Calculated properties

Task: estimate the r2SCAN+rVV10 result for Y$_4$IrTe$_2$S in No. 10.
Answer: shear modulus 37.7 GPa, Young's modulus 96.3 GPa, Poisson ratio 0.28, density 6.66 g/cm³, hydrostatic bulk modulus 71.5 GPa and universal anisotropy index 0.67

Q: What does DFT-r2SCAN give for Rh$_3$Cu$_5$ in No. 166?
A: The shear modulus is 71.8 GPa, the Young's modulus is 192 GPa, the Poisson ratio is 0.34, the density is 10.4 g/cm³, the hydrostatic bulk modulus is 196 GPa and the universal anisotropy index is 1.3.

Q: What does DFT-r2SCAN give for ilmenite-type CoTiO$_3$?
A: The shear modulus is 75 GPa and the Young's modulus is 201 GPa.

Q: What does DFT-r2SCAN give for ZrPtIn in No. 190?
A: The shear modulus is 71.5 GPa, the Young's modulus is 185 GPa, the Poisson ratio is 0.30, the density is 11.4 g/cm³, the hydrostatic bulk modulus is 151 GPa and the universal anisotropy index is 0.16.

Task: estimate the r2SCAN+U result for Zn$_2$W$_3$O$_8$ in No. 186.
Answer: shear modulus 76 GPa and Young's modulus 203 GPa

Q: What does DFT-r2SCAN give for Sc$_2$MoCr in No. 99?
A: The shear modulus is 43.0 GPa, the Young's modulus is 109 GPa, the Poisson ratio is 0.26, the density is 5.28 g/cm³, the hydrostatic bulk modulus is 75.7 GPa and the universal anisotropy index is 0.85.

Task: estimate the r2SCAN+rVV10 result for RhTe in No. 14.
Answer: shear modulus 55 GPa and Young's modulus 144 GPa

Task: estimate the r2SCAN+rVV10 result for rock-salt GeTe.
Answer: shear modulus 47.7 GPa, Young's modulus 111 GPa, Poisson ratio 0.16, density 6.33 g/cm³, hydrostatic bulk modulus 54.4 GPa and universal anisotropy index 1.3
In the lab, GeTe (Fm-3m) shows a density of 6.14 g/cm³ (halite). In the lab, GeTe (R3m) shows a shear modulus of 20 GPa (resonant ultrasound spectroscopy at room temperature), a Young's modulus of 50.9 GPa (resonant ultrasound spectroscopy at room temperature), a Poisson's ratio of 0.27 (resonant ultrasound spectroscopy at room temperature) and a bulk modulus of 49.9 GPa.

Q: What does DFT-r2SCAN give for LuNi2B2C in I4/mmm?
A: The shear modulus is 83.9 GPa, the Young's modulus is 221 GPa, the Poisson ratio is 0.32, the density is 8.67 g/cm³, the hydrostatic bulk modulus is 204 GPa and the universal anisotropy index is 0.70.

Task: estimate the DFT-r2SCAN result for MgZrCuZn in No. 216.
Answer: shear modulus 53.8 GPa, Young's modulus 137 GPa, Poisson ratio 0.27, density 6.09 g/cm³, hydrostatic bulk modulus 100 GPa and universal anisotropy index 0.79

Task: estimate the DFT-r2SCAN result for LiAsF$_6$ in No. 148.
Answer: shear modulus 21 GPa and Young's modulus 48 GPa

Q: What does DFT-r2SCAN give for LaFe$_2$Ga$_2$B in No. 123?
A: The shear modulus is 74.3 GPa, the Young's modulus is 180 GPa, the Poisson ratio is 0.21, the density is 7.03 g/cm³, the hydrostatic bulk modulus is 105 GPa and the universal anisotropy index is 0.11.